Calculated properties

Q: What does r2SCAN, from the Fermi surface give for CoSi (P-62m, #189)?
A: The ⟨ħω_p⟩ is 5.33 eV.

Q: What does r2SCAN give for EuFeC2 (Amm2, #38)?
A: The heat of formation is -0.12 eV per atom.

Q: What does PBE+D3(BJ) give for a neutral Se vacancy (V_Se) (site 4 of 7) in TiPt3SSe7 (P3m1, #156) (36-atom host supercell) (remark: doubtful)?
A: The mean density of states in a window of roughly ±0.4 eV centred on EF is 0.330 states/eV per atom.

Q: What does r2SCAN give for AlOs2O6 (P21/m, #11) (remark: the magnetic order is undecided)?
A: The largest local moment is 0.18 μB, the magnetic polarization J is 0.10 T, the magnitude of the spin polarisation P at the Fermi energy is 33 % and the energy by which FM order is favored over the best competing order is 1 meV per magnetic atom.

Q: What does r2SCAN, for the best-conducting or the mean polarisation give for hexagonal NbB2?
A: The Epl of the lowest plasmon mode (best-conducting or average polarization) is 23.48 eV.

Task: estimate the PET-OMat-S+D3(BJ) (machine-learned potential) result for GaAl2P2As (I-4m2, #119).
Answer: heat of formation -0.46 eV per atom

Q: What does LDA give for AuAg2Sb (P3m1, #156)?
A: The heat of formation is 0.17 eV per atom.

Task: estimate the r2SCAN result for V3MoP4 (P-6m2, #187).
Answer: mean atomic volume 13.6 Å^3/atom

Q: What does r2SCAN give for V7Ni2Sb8 (Cm)?
A: The net magnetization is 0.13 Bohr magnetons per atom.

Q: What does r2SCAN+rVV10 give for Rb3AsSe4 (I-43m, #217)?
A: The mean atomic volume is 34.0 Å^3/atom.

Task: estimate the r2SCAN result for LiCo2Sn (Fm-3m).
Answer: crystallographic density Dx 7.38 g/cm3, signed distance to the hull of all other phases (positive above) 249 meV atom⁻¹, atomisation energy per atom 3.49 eV per atom and density of states at the Fermi level 0.39 per eV per atom

Task: estimate the r2SCAN result for LuCo4In (F-43m, #216).
Answer: net magnetization 1.07 Bohr magnetons per atom
Experiment gives it a saturation moment per atom of 0.5717 μB (single crystal, 5 K, SQUID magnetometry).

Q: What does r2SCANh give for Ca3Bi2 (P-3m1, #164)?
A: The calculated direct gap Eg^dir is 1.51 eV and the crystallographic density Dx is 5.00 g/cm3.

Q: What does PBEsol on HSE06 bands + SOC give for antifluorite Na2S (Fm-3m)?
A: The mean mobility of electrons over crystal directions at room temperature is 83.62 cm² V⁻¹ s⁻¹.

Task: estimate the r2SCAN result for LiDySe2 (R-3m, #166).
Answer: crystallographic density Dx 5.89 g/cm3 and signed distance to the hull of all other phases (positive above) -52 meV atom⁻¹

Task: estimate the PBEsol result for AlBP2 (R3m) (-1% uniaxial strain along [11-20]).
Answer: softest optical mode frequency at q = 0 (negative if unstable) 126.6 cm-1, Tr(κL)/3 at room temperature 62.76 W/m·K, κL (⊥ c, 300 K) 63.73 W/m·K, lattice thermal conductivity parallel to c (300 K) 60.82 W/m·K and mean phonon thermal conductivity κph at room temperature, excluding phonon-isotope scattering 63.69 W/m·K

Q: What does PBEsol give for Ru3Ag (P4/mmm, #123) (remark: without LO-TO splitting)?
A: The ω_max(Γ) is 208 cm-1.

Task: estimate the the Wannier-Mott model (on r2SCAN's masses and permittivity) result for CuReO3F2 (P21/m, #11).
Answer: effective Bohr radius of the Mott-Wannier exciton 7.1 Å and Wannier-Mott exciton binding energy 0.117 eV

Q: What does r2SCAN give for LaAu2 (P-62m, #189)?
A: The net magnetization is 0.00 Bohr magnetons per atom.

Q: What does r2SCAN give for CaC6 (Pm-3m, #221)?
A: The heat of formation is 1.99 eV per atom.

Task: estimate the a calculation of masses (PBEsol's bands fitted to HSE06's, without spin-orbit coupling) result for SrBe2As2 (P-3m1, #164).
Answer: HSE06 conduction-band complexity factor 12.4, HSE06 electron DOS mass 2.25 m0, HSE06 electron effective mass along the lightest direction 0.29 m0, largest principal electron effective mass (HSE06) 6.46 m0, HSE06 minimum direct CB1–CB2 splitting near the CBM 0.97 eV and assured electron complexity factor (HSE06) 10.8

Task: estimate the rev-vdW-DF2 result for a sheet of Nb2CS2 (R-3m) (2 layers).
Answer: energy of cleavage 0.41 J/m²

Task: estimate the r2SCAN result for KPrBi6 (Fm-3m, #225).
Answer: heat of formation -0.34 eV per atom

Q: What does r2SCAN+rVV10 give for AgCu2TaS4 (P-42m, #111)?
A: The calculated band gap is 1.97 eV.